Calculated properties

YCoC [P42/mmc] / PET-OMat, quasi-harmonic to first order, at constant pressure (on a structure that the potential relaxed and DFT didn't) / heat capacity at constant pressure at 300 K by a learned potential: 61.5 J/(mol K)
zircon-type YPO4 / GGA-PBEsol / minimum optical phonon frequency ω_min at the Γ point (imaginary modes negative): 112.2 cm⁻¹ / coefficient of linear expansion at 300 K averaged over the three principal axes: 4.626 ×10⁻⁶ K⁻¹ / in-plane (⊥ c) coefficient of linear thermal expansion at 300 K: 4.333 ×10⁻⁶ K⁻¹ / CTE ∥ c at 300 K: 5.211 ×10⁻⁶ K⁻¹ / Grüneisen coefficient at a temperature of 300 K: 0.846 / Cp (300 K): 100.62 J/(mol K); vs measured: linear thermal expansion coefficient 5.4 10⁻⁶/K (xenotime, high-temperature XRD), linear thermal expansion coefficient 6 10⁻⁶/K (zircon, along c, 293 to 1293 K, high-temperature XRD), heat capacity 99.24 J/(mol K) (298.15 K, experimental value quoted from Gavrichev et al. 2010)
Ca4SbAsO [I4mm, No. 107] / r²SCAN+rVV10, harmonic / r2SCAN first phonon gap ω_top/ω_bottom (no gap = 1): 1.06 / zero-point energy EZP from r2SCAN phonons: 34.7 meV atom⁻¹ / phonon entropy at 298 K calculated with r2SCAN: 224.0 J/(mol K)
NaBa3SbO6 [R-3c, No. 167] / a learned potential, harmonic, on a structure that the potential relaxed and DFT didn't / MLIP ratio of the top to the bottom of the first phonon gap (1 if gapless): 1.04 / zero-point energy from a machine-learned potential: 51.6 meV atom⁻¹ / MLIP vibrational entropy S_vib at 298 K: 274 J/(mol K)
rock-salt ScN [Fm-3m] / r²SCAN, harmonic / r2SCAN first phonon gap ω_top/ω_bottom (no gap = 1): 1 / highest phonon frequency calculated with r2SCAN: 673 cm⁻¹ / min ω_opt(Γ) (r2SCAN, < 0 if imaginary): 300 cm⁻¹ / harmonic vibrational heat capacity at 298 K calculated with r2SCAN: 37.4 J/(mol K); vs measured: heat capacity 37 J/(mol K)
ordered Al0.5Ga0.5P [P-4m2, No. 115] / PET-OMAD-S (machine-learned potential) / coefficient of linear expansion at 300 K averaged over the three principal axes: 3.812 ×10⁻⁶ K⁻¹ / Grüneisen coefficient at a temperature of 300 K: 0.529 / Cp (300 K): 42.74 J/(mol K) / 298.15 K entropy: 48.58 J/(mol K)
B2 AuLu [Pm-3m] / GGA-PBEsol / coefficient of linear expansion at 300 K averaged over the three principal axes: 12.73 ×10⁻⁶ K⁻¹ / Grüneisen coefficient at a temperature of 300 K: 2.085 / Cp (300 K): 51.16 J/(mol K) / 298.15 K entropy: 105.60 J/(mol K)
scandium molybdenum oxide ScMoO4 [C2/m, No. 12] / a learned potential, harmonic, on a structure that the potential relaxed and DFT didn't / MLIP ratio of the top to the bottom of the first phonon gap (1 if gapless): 1 / zero-point energy from a machine-learned potential: 72.6 meV atom⁻¹ / MLIP vibrational entropy S_vib at 298 K: 100.8 J/(mol K)
K2LaS4Cl [I-42d, No. 122] / PBEsol, harmonic / E_ZPE from PBEsol phonons: 30.3 meV atom⁻¹ / phonon entropy at 298 K calculated with the PBEsol functional: 293.6 J/(mol K) / PBEsol harmonic phonon heat capacity CV at 298 K: 186.4 J/(mol K)
CaB2O4 [Pbcn, No. 60], element: Ca / a learned potential, harmonic, on a structure that the potential relaxed and DFT didn't / MLIP ratio of the top to the bottom of the first phonon gap (1 if gapless): 1.11 / zero-point energy from a machine-learned potential: 111.5 meV atom⁻¹ / MLIP vibrational entropy S_vib at 298 K: 102.9 J/(mol K) / calcium phonon band centre from a machine-learned interatomic potential: 213 cm⁻¹ / √⟨u²⟩ per Cartesian direction for Ca at T = 298 K (machine-learned force field): 0.085 Å; vs measured: standard entropy 104.9 J/(mol K) (298 K)
Zr2CS MAX phase [P63/mmc, No. 194] / PBEsol, harmonic / ratio of upper to lower edge frequency of the lowest phonon band gap (PBEsol, 1 if no gap): 1.49 / E_ZPE from PBEsol phonons: 57.8 meV atom⁻¹ / phonon entropy at 298 K calculated with the PBEsol functional: 81.6 J/(mol K)
ordered Cd0.5Hg0.5S0.5Se0.5 [P3m1, No. 156] / GGA-PBEsol / 298.15 K entropy: 87.08 J/(mol K)
huntite-type YAl3(BO3)4 / r²SCAN, quasi-harmonic to first order, at constant pressure, with the electrons' part, if any / constant-pressure heat capacity Cp at 300 K computed with the r2SCAN functional: 294 J/(mol K); vs measured: heat capacity 274 J/(mol K) (single crystal, 298 K)
alpha-LiAlO2 [R-3m, No. 166] / PBEsol, quasi-harmonic to first order, at constant pressure, with the electrons' part, if any / isobaric heat capacity Cp at 300 K (PBEsol): 70.8 J/(mol K); vs measured: heat capacity 67.83 J/(mol K) (α, 298.15 K)
Ga2PBi [I-42d] / GGA-PBEsol / minimum optical phonon frequency ω_min at the Γ point (imaginary modes negative): 45.90 cm⁻¹ / coefficient of linear expansion at 300 K averaged over the three principal axes: 5.760 ×10⁻⁶ K⁻¹ / Grüneisen coefficient at a temperature of 300 K: 0.665 / Cp (300 K): 92.88 J/(mol K) / 298.15 K entropy: 144.08 J/(mol K)
HfNi2Si2 [Fmmm] / PET-OMAD-S (machine-learned potential) / coefficient of linear expansion at 300 K averaged over the three principal axes: 9.026 ×10⁻⁶ K⁻¹ / Grüneisen coefficient at a temperature of 300 K: 1.737 / Cp (300 K): 110.45 J/(mol K) / 298.15 K entropy: 131.90 J/(mol K)
BaSr3 [Fm-3m] / GGA-PBEsol / coefficient of linear expansion at 300 K averaged over the three principal axes: 23.75 ×10⁻⁶ K⁻¹ / Grüneisen coefficient at a temperature of 300 K: 1.043 / Cp (300 K): 105.00 J/(mol K) / 298.15 K entropy: 227.24 J/(mol K)
sodium yttrium selenide NaYSe2 [R-3m, No. 166] / GGA-PBEsol / Cp (300 K): 98.20 J/(mol K) / 298.15 K entropy: 149.24 J/(mol K) / orientationally averaged refractive index in the long-wavelength limit: 2.492 / signed birefringence (nε − nω): -0.353
half-Heusler DyPdBi / PBEsol, quasi-harmonic to first order, at constant pressure, with the electrons' part, if any / isobaric heat capacity Cp at 300 K (PBEsol): 74.4 J/(mol K)
lutetium indium carbide Lu3InC [Pm-3m, No. 221] / PET-OMAD-S (machine-learned potential) / minimum optical phonon frequency ω_min at the Γ point (imaginary modes negative): 82.86 cm⁻¹ / coefficient of linear expansion at 300 K averaged over the three principal axes: 8.702 ×10⁻⁶ K⁻¹ / Grüneisen coefficient at a temperature of 300 K: 1.277 / Cp (300 K): 115.95 J/(mol K) / 298.15 K entropy: 191.05 J/(mol K)
alpha-cristobalite SiO2 [P41212], at 6 GPa / GGA-PBEsol / minimum optical phonon frequency ω_min at the Γ point (imaginary modes negative): 89.83 cm⁻¹ / coefficient of linear expansion at 300 K averaged over the three principal axes: 9.572 ×10⁻⁶ K⁻¹ / Grüneisen coefficient at a temperature of 300 K: 0.596 / Cp (300 K): 44.13 J/(mol K) / 298.15 K entropy: 40.77 J/(mol K); vs measured: SiO2 (low cristobalite, P41212) at ambient pressure: heat capacity 45 J/(mol K) (298 K), standard entropy 43.396 J/(mol K) (298.15 K); SiO2 (α-cristobalite, P41212) at ambient pressure: linear thermal expansion coefficient 12.5 10⁻⁶/K (293 to 373 K); SiO2 (α-quartz, P3121) at ambient pressure: Grüneisen parameter 0.667 (293 K, from measured expansion, bulk modulus and heat capacity)
barium tantalum oxide BaTa2O6 [P-31m, No. 162] / PBEsol, harmonic / ratio of upper to lower edge frequency of the lowest phonon band gap (PBEsol, 1 if no gap): 1.14 / E_ZPE from PBEsol phonons: 63.6 meV atom⁻¹ / phonon entropy at 298 K calculated with the PBEsol functional: 213.3 J/(mol K)
Na2C2O4 [I41/amd, No. 141] / a learned potential, harmonic, at constant volume, on a structure that the potential relaxed and DFT didn't / harmonic heat capacity at 298 K by a learned potential: 130.4 J/(mol K); vs measured: Na2C2O4 (P21/c): heat capacity 130 J/(mol K) (281 K, quoted from the NIST WebBook)
potassium magnesium cadmium arsenide KMg2Cd2As3 [P-4m2, No. 115], element: K / PET-MAD, harmonic (on a structure that the potential relaxed and DFT didn't) / MLIP ratio of the top to the bottom of the first phonon gap (1 if gapless): 1.08 / zero-point energy from a machine-learned potential: 26.0 meV atom⁻¹ / MLIP vibrational entropy S_vib at 298 K: 313.6 J/(mol K) / harmonic heat capacity at 298 K by a learned potential: 190.4 J/(mol K) / potassium phonon band centre from a machine-learned interatomic potential: 73 cm⁻¹